When substitutional C on the P site in AgP15 (silver phosphide) (P-1, no. 2) is calculated with the study of a defect (r²SCAN+rVV10, along one configuration coordinate), the full width at half height of the defect luminescence band at 300 K is 0.23 eV and the total Huang-Rhys (HR) factor of the defect centre is 4.7.
We ran r²SCAN with HSE06 band edges on Sb vacancy in RhSb2 (P21/c) (site 4e at 0.35 0.64 0.13) (remark: further charges may be stable) and found that its unpaired electron number in the q = 0 state is 1 and its unpaired electron number in the q = -1 state is 0.00.
We ran the RPA on the bulk modulus (on r²SCAN's orbitals) on Ti3NbAl2C2 (titanium niobium aluminum carbide) (P3m1, no. 156) and found that its B0 (RPA) is 151 GPa.
When the intermetallic Zr2TiNi(110) surface (P4mm, no. 99) (slab thickness = 8.7 Å) is calculated with vdW-DF3-opt2, the work function Φ is 3.91 eV.
We ran r²SCAN+rVV10 on intermetallic Sr8AuBi5 (I-4, no. 82) and found that its bulk modulus B0 is 32 GPa.
When intermetallic HfIr3Al2 (P4/mmm, no. 123) is calculated with r2SCAN, the bulk modulus B0 is 243 GPa.
When CsTbHgSe3 (cesium terbium mercury selenide) (Cmcm, no. 63) is calculated with r²SCAN+rVV10, the occupied Se 4p band center relative to the valence band maximum is -1.77 eV.
We ran r²SCAN + SOC on Li4TiF7 (lithium titanium fluoride) (Imm2, no. 44) and found that its spin contribution to the magnetization is 0.08 T.
We ran r2SCAN on In3GeBi (P21/m) and found that its lowest zone-centre optic mode frequency (negative when imaginary) is 26.44 cm⁻¹.
We ran PET-OMAD-S+D3(BJ) (machine-learned potential) on MgCd7SSe7 (P3m1) and found that its lowest zone-centre optic mode frequency (negative when imaginary) is 15.04 cm⁻¹.
We ran r²SCAN+rVV10 on CdF2·H2O (Cmc2_1, no. 36) and found that its minimum oxygen–hydrogen bond distance d_min is 0.99 Å, its minimum hydrogen–fluorine bond distance d_min is 1.65 Å and its minimum cadmium–oxygen bond distance d_min is 2.28 Å.
We ran r2SCAN on Fe5Si (iron silicide) (Cmmm, no. 65) and found that its imaginary part of the dielectric constant due to interband transitions at 0.5 eV is 73, its imaginary part of the dielectric constant due to interband transitions at 0.75 eV is 42, its imaginary part of the dielectric constant due to interband transitions at 1 eV is 30, its imaginary part of the dielectric constant due to interband transitions at 1.25 eV is 27, its imaginary part of the dielectric constant due to interband transitions at 1.5 eV is 24 and its imaginary part of the dielectric constant due to interband transitions at 2 eV is 19.
We ran HSE06 on As4GeS8 (F-43m, no. 216) (at a pressure of 4.5 GPa) and found that its onset of the high-absorption region (α ≥ 10/μm) is 2.331 eV, its 589 nm reflectivity is 35.60 %, its RI at 589 nm is 3.957, its extinction coefficient κ (λ = 589 nm) is 0.068, its RI at 193 nm is 1.878 and its extinction coefficient κ (λ = 193 nm) is 2.243.
When the (100) facet of ScFeC2 (scandium iron carbide) (P4/nmm, no. 129) (top layer ScFeC2, then ScFeC2) is calculated with r2SCAN, the E_surf is 2.04 J/m².
When iron trihydride (Pm-3m, no. 221) is calculated with r2SCAN, the imaginary part of the dielectric constant due to interband transitions at 0.5 eV is 17, the imaginary part of the dielectric constant due to interband transitions at 0.75 eV is 21, the imaginary part of the dielectric constant due to interband transitions at 1 eV is 29, the imaginary part of the dielectric constant due to interband transitions at 1.25 eV is 25, the imaginary part of the dielectric constant due to interband transitions at 1.5 eV is 17 and the imaginary part of the dielectric constant due to interband transitions at 2 eV is 10.
When trigonal GeO2 (10-11) on a Ho2O3 (100) substrate is calculated with r²SCAN+rVV10, the shortest film–substrate distance is 1.71 Å.
When NaPt3B (sodium platinum boride) (P6/mmm, no. 191) is calculated with r2SCAN, the density of states at the Fermi level is 0.27 per eV per atom.
When NiRhVS4 (nickel rhodium vanadium sulfide) (Imma, no. 74) is calculated with r2SCAN, the Bader volume averaged over Ni sites is 12.7 Å^3, the Bader volume averaged over Rh sites is 13.9 Å^3, the Bader volume averaged over V sites is 9.2 Å^3 and the Bader volume averaged over S sites is 20.0 Å^3.
We ran r²SCAN+U on ZnAlCrO4 (Imma) and found that its pressure coefficient dω/dp of the highest optical phonon is 4.6 cm-1/GPa, its Grüneisen parameter of the highest-frequency mode is 1.28, its lowest Grüneisen parameter among modes from 50 cm-1 upward is -0.03 and its B0 is 205 GPa.
When substitutional N on the O site in A-type yttrium sesquioxide (P-3m1, no. 164) (1a (0, 0, 0), allowed μi giving the lowest defect ΔHf) is calculated with r²SCAN with HSE06 band edges, the E_f(q = +3, EF = E_VBM) is -2.44 eV, the E_f(q = +2, EF = E_VBM) is -1.46 eV, the E_f(q = 0, EF = E_VBM) is 1.70 eV and the E_f(q = -1, EF = E_VBM) is 3.77 eV.
When Ga3AlN2P2 (Cmm2, no. 35) is calculated with HSE06, the theoretical minimum direct band gap is 0.466 eV.
When silver indium disulfide (Pna2_1, no. 33) is calculated with r²SCAN + SOC, the Eg (r2SCAN+SOC) is 0.95 eV. As measured, it has a band gap of 1.98 eV (300 K, polarized electroreflectance).
We ran HSE06 + SOC on electron transport in CaZn2P2 (calcium zinc phosphide) (P-3m1, no. 164) and found that its (S²σ/τ)_max at T = 300 K is 17 ×10¹⁰ W/(m K² s), its (S²σ/τ)_max at T = 600 K is 48 ×10¹⁰ W/(m K² s) and its (S²σ/τ)_max at T = 900 K is 85 ×10¹⁰ W/(m K² s).
When intermetallic LaNi3Ir2 (Cmmm, no. 65) is calculated with r2SCAN, the cell volume per atom is 15.4 A^3/atom.